Pd2Zn3 (R-3m) by r2SCAN → imaginary dielectric function ε_2 (interband only) at 0.5 eV 31, imaginary dielectric function ε_2 (interband only) at 0.75 eV 41, imaginary dielectric function ε_2 (interband only) at 1 eV 32, imaginary dielectric function ε_2 (interband only) at 1.25 eV 25, imaginary dielectric function ε_2 (interband only) at 1.5 eV 19, imaginary dielectric function ε_2 (interband only) at 2 eV 13
ThSi2-type YSi2 (I41/amd), under biaxial strain of +3% in the (110) plane by PBEsol → atomic volume 19.5 Å3/atom; vs experimental value: unstrained YSi2 (P6/mmm): volume = 17.71 Å³/atom (diffraction)
Sc2ZrTiCo4 (P4/mmm), +2.4% biaxial strain in the (100) plane by r2SCAN (remark: doubtful) → atomic volume 15.7 Å3/atom
Sc2TiRh3 (P4/mmm) by r2SCAN → occupation n_3d per Sc atom 1.8, occupied Sc 3d band center relative to the Fermi level -2.77 eV, occupation n_3d per Ti atom 2.7, occupied Ti 3d band center relative to the Fermi level -2.99 eV, occupation n_4d per Rh atom 8.4, occupied Rh 4d band center relative to the Fermi level -3.20 eV
BaCaRhIn2 (P4/mmm) by r2SCAN → stiffness matrix element C11 130 GPa, stiffness matrix element C12 12.5 GPa, stiffness matrix element C13 18.0 GPa, stiffness matrix element C33 103 GPa, stiffness matrix element C44 14.8 GPa, stiffness matrix element C66 12.9 GPa
C4H20Cl6Ir2O6 (P-1), +1.6% biaxial strain in the (001) plane by r2SCAN+D3(BJ) (remark: doubtful) → CBM effective mass 4.05 m₀
A15 Mo3Ge (Pm-3n) by WC → density of states within about 0.4 eV of the Fermi energy 0.502 states/eV per atom
C6H8Cl2N2Pt (P2/c) by r2SCAN+rVV10 → CBM effective mass 1.80 m₀